Simulation summary

r²SCAN gives PbAsO2F (Cmcm, orthorhombic) a theoretical E_gap of 2.66 eV.
GGA-PBEsol gives Nb5Al3 (Cmmm) a theoretical E_gap of 0.00 eV.
BEEF-vdW gives C5H6O2 (P21/c) (at 4.5 GPa) a theoretical E_gap of 2.69 eV.
HSE predicts that In5As2Sb3 (R3m, rhombohedral) ((11-20) plane strained biaxially by -0.75%) has a theoretical E_gap of 0.00 eV. In experiments on unstrained InAs0.4Sb0.6 (alloy, F-43m), the optical gap is 0.1 eV (298 K, approximate composition of gap minimum; may be raised by Moss-Burstein shift, optical absorption).
GGA-PBEsol predicts that InGa4P2N2Sb (Cm) (at 7.5 GPa) has a theoretical E_gap of 0.00 eV.
HSE predicts that SrAl2Te4 (I422, tetragonal) has a theoretical E_gap of 2.21 eV.
HSE gives K3P2 (C2/c) a theoretical E_gap of 0.07 eV.
PBEsol+DMFT gives delafossite PdCoO2 (under +3.6% shear between [11-20] and [1-100]) a theoretical E_gap of 0.00 eV. Experiment gives unstrained PdCoO2 (R-3m) a band gap of 0 eV (a metal, no gap).
HSE predicts that CsGe2VBr8 (P-3, trigonal) has a theoretical E_gap of 2.13 eV.
HSE gives SrHfPt2 (Cmmm, orthorhombic) a theoretical E_gap of 0.00 eV.
r2SCAN+rVV10 gives Hf2CSe (P63/mmc) a theoretical E_gap of 0.00 eV.
DD-RSH-CAM gives Na6BeO4 (P63mc) a theoretical E_gap of 5.82 eV.
HSE predicts that NaTlRuCl6 (C2, monoclinic) has a theoretical E_gap of 1.62 eV.
HSE predicts that La2Pt4AsP3 (P-4m2, tetragonal) has a theoretical E_gap of 0.00 eV.
r²SCAN predicts that Be4MgTe5 (I-4m2, tetragonal) (cell parameters taken from Be4CdTe5) has a theoretical E_gap of 2.40 eV.
HSE gives HfTiS4 (P21) a theoretical E_gap of 1.12 eV.